Computed values

Q: What does r2SCAN give for Ca3Mg7Al2 (R-3m)?
A: The bulk resistivity times mean free path along the axis where the product is largest is 23.3 ×10⁻¹⁶ Ω m².

Task: estimate the r2SCAN result for Tm3Mn3Ga2Si (P-62m).
Answer: bulk resistivity times mean free path along the axis where the product is largest 144 ×10⁻¹⁶ Ω m²

Task: estimate the r2SCAN+rVV10 result for a (0001)-oriented surface of (SF3)(BF4) (P6_3mc).
Answer: surface energy 0.12 J m-2

Q: What does r2SCAN give for Zr2Pd3Ga4 (Cmce)?
A: The reflectance at a wavelength of 450 nm is 42 %, the reflectance at a wavelength of 550 nm is 50 %, the reflectance at a wavelength of 633 nm is 55 % and the reflectance at a wavelength of 650 nm is 55 %.

Task: estimate the r2SCAN+U shifted to the HSE06 gap result for Na2CaUO4 (P2/m).
Answer: calculated absorption threshold measured from the band-gap energy 0.06 eV, direct absorption edge (α = 10 μm⁻¹) 3.00 eV, direct-transition absorption coefficient α(589 nm) 0.00 per μm and photovoltaic efficiency limit of a 0.5 μm film from direct optical transitions 8.3 %

Q: What does r2SCAN give for CaPt5Si3 (Cmcm)?
A: The plasma energy ħω_p is 3.32 eV, the Fermi velocity vF (rms) is 4.73 ×10⁵ m/s, the product of electrical resistivity ρ and carrier mean free path λ is 22.7 ×10⁻¹⁶ Ω m², the plasma frequency along the direction where it is lowest is 2.56 eV, the largest intraband plasma frequency is 3.86 eV and the ρ0λ along the best axis is 17.9 ×10⁻¹⁶ Ω m².

Q: What does PET-OMat-S (machine-learned potential) give for CuInSe2 (P3m1) (remark: without LO-TO splitting)?
A: The highest-frequency Γ mode without LO–TO splitting is 212 cm-1.
Experimentally, CuInSe2 (I-42d) has a highest zone-centre phonon of 212 cm⁻¹ (unpolarised far-infrared reflectivity).

Q: What does r2SCAN give for Hf3Mo3AsP2 (P-62m)?
A: The 5d-projected electron count per Hf site in the occupied bands is 3.1, the occupied Hf 5d band center relative to the Fermi level is -2.80 eV, the 4d-projected electron count per Mo site in the occupied bands is 5.5, the occupied Mo 4d band center relative to the Fermi level is -2.16 eV, the 4s-projected electron count per As site in the occupied bands is 1.3 and the occupied As 4s band center relative to the Fermi level is -12.69 eV.

Task: estimate the r2SCAN result for Y6CoIn2 (Imm2).
Answer: Y–Co nearest-neighbor distance 2.65 Å and Y–In nearest-neighbor distance 3.20 Å

Q: What does HSE06 give for CsNiUSe3 (Cmcm)?
A: The calculated Eg (direct) is 1.64 eV.

Q: What does r2SCAN give for CaB4S7 (Pmn2_1) (evaluated at temperature T = 300 K)?
A: The lattice contribution to the thermal conductivity parallel to a is 1.5 W m-1 K-1, the lattice thermal conductivity κl in the b direction is 2.8 W m-1 K-1 and the c-axis phonon thermal conductivity kph is 3.8 W m-1 K-1.

Task: estimate the HSE06 result for a Te vacancy (V_Te) in Cu3Ga3Te4Se2 (C2) (4c position, (x, y, z) = (0.17, 0.26, 0.17)) (remark: further charges may be stable).
Answer: (2−/0) thermodynamic transition level above the valence band edge 0.97 eV and (2−/0) thermodynamic transition level below the conduction band edge 0.34 eV

Task: estimate the r2SCAN+rVV10 result for FrMnP (P4/nmm).
Answer: mean Bader effective charge QB of Fr 0.66 e, mean Bader effective charge QB of Mn 0.87 e and mean Bader effective charge QB of P -1.53 e

Q: What does r2SCAN+rVV10 give for CsI3 (Pnma)?
A: The frequency of the highest phonon mode is 163 cm-1, the highest longitudinal-optic mode frequency at the Brillouin zone centre is 163 cm-1, the centroid of the phonon DOS is 64 cm-1, the Debye characteristic temperature from the first moment of the phonon spectrum is 123 K, the width of the widest forbidden frequency range between phonon bands is 27 cm-1 and the energy of zero-point lattice vibrations is 11.9 meV/atom.

Q: What does r2SCAN give for a (100)-oriented surface of Co8RhGe8Te7 (P1)?
A: The surface energy is 0.82 J m-2.

Q: What does r2SCAN give for HfZrSbAs (P-6m2)?
A: The ΔHf is -1.03 eV/atom.

Q: What does r2SCAN give for Pb5CdSn2Se8 (Cm) (remark: doubtful)?
A: The effective mass of electrons is 0.20 m₀.

Q: What does r2SCAN give for ThPt4Ge12 (Im-3)?
A: The interband ε2 at 3 eV is 23 and the interband ε2 at 5 eV is 9.5.

Task: estimate the r2SCAN result for Nb3WFe8 (P3m1).
Answer: mean Bader effective charge QB of Nb 0.91 e, mean Bader effective charge QB of W -0.09 e and mean Bader effective charge QB of Fe -0.33 e

Q: What does r2SCAN+rVV10 give for Ag3Sn(021) on a Ba2MgWO6(111) substrate (remark: this method failed a lab check: work of separation)?
A: The work of interfacial separation is 0.95 J m-2.

Task: estimate the r2SCAN result for LaNbO4 (I41/a).
Answer: frequency of the highest phonon mode 822 cm-1, highest longitudinal-optic mode frequency at the Brillouin zone centre 822 cm-1, centroid of the phonon DOS 338 cm-1, Debye characteristic temperature from the first moment of the phonon spectrum 649 K, width of the widest forbidden frequency range between phonon bands 151 cm-1 and energy of zero-point lattice vibrations 63.0 meV/atom

Q: What does a dielectric-dependent hybrid + spin-orbit coupling give for KNb0.5Sb0.5O3/KNbO3 on KNb0.5Sb0.5O3(001) (remark: this method failed a lab check: barrier for electrons)?
A: The conduction band offset Ec(KNbO3) − Ec(KNb0.5Sb0.5O3) is -1.174 eV.

Q: What does HSE06 give for a (101)-oriented surface of AgMg2AlTe4 (I-42m) (terminated by half a plane of Ag, with Te beneath, from the bulk band edges)?
A: The surface ionisation energy is 5.92 eV.

Q: What does r2SCAN + spin-orbit coupling give for CB electrons in MgTa2S4 (Imm2) (remark: The undoped crystal's own electrons and holes change the coefficient by 10 μV/K or more up to 10¹⁸ per cm³ at 300 K, up to 10¹⁹ at 600 K and up to 10²⁰ at 900 K, and the second set's often at heavier doping and lower temperature too. Those values hang on the gap, and on giving electrons and holes the same relaxation time. r2SCAN usually makes a gap too narrow. HSE06 gives these bands a gap of 0.48 eV)?
A: The maximum PF/τ at 300 K is 17 ×10¹⁰ W/(m K² s), the maximum PF/τ at 600 K is 45 ×10¹⁰ W/(m K² s) and the maximum PF/τ at 900 K is 68 ×10¹⁰ W/(m K² s).